- OsNa₂Rb₂O₆ in C2/m: r2SCAN meta-GGA field gradient Vzz (Rb) -8.75 ×10²¹ V/m², field gradient's asymmetry (Rb) 0.40, quadrupole coupling size (Rb) 28.2 MHz, highest NQR line (Rb) 14.5 MHz, field gradient Vzz (Na) 1.02 ×10²¹ V/m², field gradient's asymmetry (Na) 0.06
- Cs2RbPu3F12 in R-3m: r2SCAN+U quadrupole coupling size (Rb) 16.0 MHz, highest NQR line (Rb) 7.98 MHz
- HfMgN₂ in I4₁/amd, aluminum at the hafnium position, under the most favorable growth conditions for the defect: r2SCAN with HSE06 band edges formation energy with Fermi level at valence band top (charge +1) 3.37 eV, formation energy with Fermi level at valence band top (charge 0) 2.75 eV, formation energy with Fermi level at valence band top (charge -1) 2.76 eV
- BiSbTe in Pnma, 300 K: r2SCAN+rVV10 median free path (heat carriers) 13 nm, median speed (heat carriers) 1.2 km/s, median lifetime (heat carriers) 12 ps
- delta2-molybdenum mononitride: r2SCAN meta-GGA colour CIELAB (L*) 76, colour CIELAB (a*) 3, colour CIELAB (b*) -2, colour CIELAB (C*) 3
- XeF₂(101) with a HfSe₂(0001) overlayer: r2SCAN+rVV10 work of separation 0.21 J/m², shortest distance across 3.06 Å, interface dipole -0.03 eV
- bronze-phase titanium dioxide, under uniaxial strain of +1% in the [010] direction: HSE06+BSE binding energy of the lowest direct exciton 0.529 eV, energy of the lowest bright exciton 4.004 eV, refractive index at 589 nm with excitons 2.460 [experiment: unstrained TiO2 (phase not stated): refractive index 2.7 (at 632 nm, 298 K); unstrained TiO2 (rutile, P42/mnm): exciton binding energy 6 meV, or 0.006 eV]
- Mg₂Sr₂P₃ in C2/m, 300 K: r2SCAN meta-GGA lattice thermal conductivity 3.3 W/(m K), isotopically pure lattice thermal conductivity 3.3 W/(m K), lattice thermal conductivity in 100 nm grains 2.2 W/(m K), lattice thermal diffusivity 2.1 mm²/s, isochoric heat capacity 1.57 MJ/(m³ K), heat capacity weighted anharmonic linewidth percent of frequency 1.6
- Al3InC3 in R-3m, random alloy: HSE06 hybrid DFT calculated band gap with spin-orbit coupling 1.93 eV, calculated least direct gap 2.48 eV
- Hg₄Se₃Te in Pmm2, at the lattice parameters of Cd₄Se₃Te: HSE06 hybrid DFT calculated band gap 0.00 eV
- IrPdZn5 in P4/mmm: r2SCAN meta-GGA calculated band gap with spin-orbit coupling 0.00 eV
- Sm₂K₃SbTe₆ in C2/m: r2SCAN+rVV10 (remark: 4f levels left out) energy above hull 5 meV/atom, density 5.05 g/cm³, formation energy with spin-orbit coupling -1.300 eV/atom
- La3Pt2Zn4 in C2/m: r2SCAN meta-GGA elastic constant (C46) -0.5 GPa
- Ti3O5 in C2/m, (010) surface, ending in Ti3O5 over Ti3O5, from the bulk band edges: r2SCAN+U surface ionization energy 3.88 eV
- chalcopyrite zinc tin antimonide, vanadium at the tin position, 25% V doping: HSE06 hybrid DFT (remark: doubtful: the moment doesn't fit the electron count, so bands are partly filled on this k-mesh) calculated widest gap near the Fermi level 0.739 eV, calculated gap between filled and empty levels 0.000 eV, net spin moment of the cell 2 μB, largest spin moment on one atom 2.248 μB [experiment: undoped ZnSnSb2 (I-42d): band gap 0.4 eV]
- K2ZnNiO4 in P2/c: HSE06 hybrid DFT calculated least direct gap 2.56 eV